formula & space group & system & functional & V/N [Å3/atom] & experiment \\
\hline
TaV3Pd4 & I4mm & - & PBEsol & 14.5 & - \\
LaBiO4 & C2/c & -0.5% uniaxial strain along [010] & PBEsol & 14.6 & - \\
BaCa2MnPHF4 & R3m & - & HSE06 & 16.9 & - \\
hexagonal Mg$_3$RuPd$_2$Ge$_3$ & P$\bar{6}$2m & - & PET-OMat-S (machine-learned potential) & 16.4 & - \\
rhombohedral Er$_2$BiTe & R$\bar{3}$m & pressure: 1.5 GPa & PBEsol & 29.5 & - \\
trigonal TlYMgCl$_6$ & P$\bar{3}$1c & - & r2SCAN+rVV10 & 29.2 & - \\
monoclinic PbH$_4$ & C2/c & pressure: 2 GPa & rev-vdW-DF2 & 12.6 & - \\
tetragonal CmMnSbO & P4/nmm & - & r2SCAN & 20.3 & - \\
orthorhombic Cs$_2$Na$_2$ZrSe$_4$ & C222 & - & HSE06 & 38.7 & - \\
LiCe2Ir4Si3 & P-4m2 & - & r2SCAN & 17.0 & - \\
Hf0.5Mn0.5B2 & P6/mmm & random alloy & r2SCAN & 9.2 & - \\
tetragonal La$_2$Pt$_4$In$_3$Si & P$\bar{4}$m2 & - & r2SCAN & 21.8 & - \\
MoSi2-type Au$_2$Al & I4/mmm & [110] axis strained uniaxially by +1.6% & EAM (force field) & 17.5 & - \\
trigonal Hf$_2$TaS$_2$Se$_4$ & P3m1 & [0001] axis strained uniaxially by +0.8% & r2SCAN+rVV10 & 23.4 & - \\
tetragonal NaCuTe$_2$Se$_4$ & I$\bar{4}$2m & - & r2SCAN+rVV10 & 26.2 & - \\
monoclinic Ir$_2$NiCu$_2$Al$_5$ & Cm & biaxial ε$_∥$ = -1.5%, (010) plane & r2SCAN & 13.9 & - \\
NbRuNiCu & Pmmm & - & vdW-DF2 & 14.6 & - \\
LaAgTe2 & P-421m & - & r2SCAN+rVV10 & 33.0 & - \\
orthorhombic Mo$_5$RuCuAl & Pmm2 & - & HSE06 & 14.4 & - \\
monoclinic Au$_2$AgZn & Pm & - & r2SCAN & 16.7 & - \\
monoclinic PbSn$_4$Se$_5$ & C2/m & biaxial ε$_∥$ = +2.4%, (001) plane & r2SCAN & 28.6 & - \\
trigonal CuTi$_2$SbO$_6$ & P$\bar{3}$ & - & r2SCAN+rVV10 & 12.7 & - \\
triclinic C$_{16}$H$_{30}$Si$_2$ & P$\bar{1}$ & - & r2SCAN+rVV10 & 8.9 & volume = 9.78 Å³/atom (178 K, diffraction) \\
orthorhombic CSi$_4$ & Imm2 & - & MEAM (force field) & 16.1 & - \\
hexagonal-diamond Ge & P63/mmc & -3% uniaxial strain along [1-100] & PET-MAD-S 1.6 (machine-learned potential) & 22.6 & unstrained Ge (Fd-3m): volume = 22.63 Å³/atom (diffraction) \\
tetragonal La$_3$PN$_5$ & I4/mcm & - & r2SCAN & 14.4 & - \\
LiBaGe2 & Pnma & - & r2SCAN & 25.7 & - \\
SrNi4Si & Cccm & - & r2SCAN & 14.2 & - \\
mullite-type Bi$_2$Fe$_2$Al$_2$O$_9$ & - & - & r2SCAN+U & 13.0 & - \\
orthorhombic Zr$_3$CN$_2$ & Immm & - & r2SCAN & 12.4 & - \\
monoclinic Au$_4$AgIn & C2/m & - & PBEsol & 17.5 & - \\
trigonal Rb$_3$Sr$_2$CaCl$_9$ & P$\bar{3}$m1 & - & r2SCAN+rVV10 & 33.5 & - \\